ordered MoSe1.5S0.5 in P3m1, N-for-Se substitution, Wyckoff 1b, x = 1/3, y = 2/3, z = 0.87, at the chemical potential limit most favourable to the defect | r2SCAN+rVV10 with HSE06 band edges | formation energy E_f of the defect with charge 0 for a Fermi level at the top of the valence band: 1.53 eV | formation energy E_f of the defect with charge -1 for a Fermi level at the top of the valence band: 1.76 eV
BaHfSe3 in R-3c | SCAN+rVV10 | conduction-band effective mass: 0.30 m_0
In7Ga3Sn2 in P2/m | r²SCAN | DOS(E_F): 0.42 per eV per atom
aluminum niobate (AlNbO4) in F-43m | G0W0+BSE | exciton binding energy (lowest direct state): 2.928 eV | E_X (lowest bright state): 5.261 eV | 589 nm refractive index with excitonic contributions included: 1.548
amorphous La53Ti33Si14 oxide | r2SCAN+rVV10 (remark: a learned potential made the glass) | mass density ρ_m: 5.15 g cm⁻³
lanthanum scandate (LaScO3) in P63/mmc | r2SCAN + spin-orbit coupling | E_g (r2SCAN+SOC): 3.72 eV; vs lab value: LaScO3 (Pnma): band gap 6.0 eV (onset of optical conductivity)
Ce2IrIn8 in P4/mmm | r²SCAN | colour parameter L*: 81 | color coordinate a*: -1 | color parameter b*: 4 | chroma C*: 4
AmS2I2 in P-1 | r2SCAN+rVV10 | E_above_hull: 56 meV per atom | cohesive energy: 3.35 eV atom⁻¹ | crystallographic density D_x: 5.56 g cm⁻³ | E_form (SOC): -1.033 eV atom⁻¹